First-principles data

Th2ScB6C3 [#191] / r²SCAN / formation energy relative to the convex hull 0.0 meV per atom / cohesive energy of the solid 7.00 eV/atom / Fermi-level density of states 0.23 per eV per atom / unrenormalised electronic heat capacity coefficient 6.4 mJ/(mol K²) / calculated density 7.43 g/cm³ / ΔEf with SOC -0.668 eV/atom
PtGe [C2/m] / r²SCAN / formation energy relative to the convex hull 100 meV per atom / cohesive energy of the solid 5.15 eV/atom / Fermi-level density of states 0.31 per eV per atom / unrenormalised electronic heat capacity coefficient 1.48 mJ/(mol K²) / calculated density 13.1 g/cm³ / ΔEf with SOC -0.339 eV/atom; vs measured: PtGe (Pnma): Sommerfeld coefficient 1.39 mJ/(mol K²) (below 6 K, from the heat capacity, on a polycrystal), formation enthalpy -90.79 kJ/mol (direct synthesis calorimetry)
Ni3Cr2V(PO4)6 [#146] / r2SCAN+U / formation energy relative to the convex hull 114 meV per atom / Fermi-level density of states 0.24 per eV per atom / unrenormalised electronic heat capacity coefficient 19.8 mJ/(mol K²) / calculated density 3.60 g/cm³
Au3SnBi3 [#148] / r2SCAN+rVV10 / formation energy relative to the convex hull 94 meV per atom / cohesive energy of the solid 3.17 eV/atom / Fermi-level density of states 0.41 per eV per atom / unrenormalised electronic heat capacity coefficient 6.86 mJ/(mol K²) / calculated density 12.16 g/cm³ / ΔEf with SOC 0.066 eV/atom
La2Ni2ZnGa3 [#65] / r²SCAN / formation energy relative to the convex hull 7 meV per atom / cohesive energy of the solid 4.00 eV/atom / Fermi-level density of states 0.68 per eV per atom / unrenormalised electronic heat capacity coefficient 12.88 mJ/(mol K²) / calculated density 7.06 g/cm³
Ca3Cu2In9 [#71] / r²SCAN / formation energy relative to the convex hull 71 meV per atom / cohesive energy of the solid 2.88 eV/atom / Fermi-level density of states 0.30 per eV per atom / unrenormalised electronic heat capacity coefficient 9.9 mJ/(mol K²) / calculated density 6.34 g/cm³
BaCa4Rh2 [Ima2] / r²SCAN / formation energy relative to the convex hull 86 meV per atom / cohesive energy of the solid 3.26 eV/atom / Fermi-level density of states 0.58 per eV per atom / unrenormalised electronic heat capacity coefficient 9.52 mJ/(mol K²) / calculated density 3.69 g/cm³
Ba2Pt4ZnGa3 [#115] / r²SCAN / formation energy relative to the convex hull 34 meV per atom / cohesive energy of the solid 4.52 eV/atom / Fermi-level density of states 0.44 per eV per atom / unrenormalised electronic heat capacity coefficient 10.4 mJ/(mol K²) / calculated density 10.56 g/cm³ / ΔEf with SOC -0.808 eV/atom
SrCo2In5 [#71] / r²SCAN / formation energy relative to the convex hull 134 meV per atom / cohesive energy of the solid 3.03 eV/atom / Fermi-level density of states 0.29 per eV per atom / unrenormalised electronic heat capacity coefficient 5.36 mJ/(mol K²) / calculated density 7.12 g/cm³
CaCu3Al2 [#191] / r²SCAN / formation energy relative to the convex hull 24 meV per atom / cohesive energy of the solid 3.78 eV/atom / Fermi-level density of states 0.35 per eV per atom / unrenormalised electronic heat capacity coefficient 4.92 mJ/(mol K²) / calculated density 4.91 g/cm³
FeVTe4 [#31] / r2SCAN+rVV10 / formation energy relative to the convex hull 71 meV per atom / cohesive energy of the solid 3.57 eV/atom / Fermi-level density of states 0.38 per eV per atom / unrenormalised electronic heat capacity coefficient 5.34 mJ/(mol K²) / calculated density 6.85 g/cm³ / ΔEf with SOC -0.253 eV/atom
K3Be2F8 [#166] / r²SCAN / formation energy relative to the convex hull 48 meV per atom / cohesive energy of the solid 4.37 eV/atom / Fermi-level density of states 0.97 per eV per atom / unrenormalised electronic heat capacity coefficient 29.8 mJ/(mol K²) / calculated density 2.64 g/cm³
Ca2YMgO [#123] / r²SCAN / formation energy relative to the convex hull 89 meV per atom / cohesive energy of the solid 3.81 eV/atom / Fermi-level density of states 0.39 per eV per atom / unrenormalised electronic heat capacity coefficient 4.60 mJ/(mol K²) / calculated density 2.88 g/cm³
KLuAgTe3 [#11] / r2SCAN+rVV10 / formation energy relative to the convex hull 55 meV per atom / cohesive energy of the solid 3.71 eV/atom / Fermi-level density of states 0.35 per eV per atom / unrenormalised electronic heat capacity coefficient 4.92 mJ/(mol K²) / calculated density 6.05 g/cm³ / ΔEf with SOC -1.017 eV/atom
V5WRu6 [#10] / r²SCAN / formation energy relative to the convex hull 80 meV per atom / cohesive energy of the solid 5.97 eV/atom / Fermi-level density of states 0.72 per eV per atom / unrenormalised electronic heat capacity coefficient 20.3 mJ/(mol K²) / calculated density 10.59 g/cm³ / ΔEf with SOC -0.206 eV/atom
Cu3Zn3Ga [#65] / r²SCAN / formation energy relative to the convex hull 57 meV per atom / cohesive energy of the solid 2.77 eV/atom / Fermi-level density of states 0.24 per eV per atom / unrenormalised electronic heat capacity coefficient 4.06 mJ/(mol K²) / calculated density 8.00 g/cm³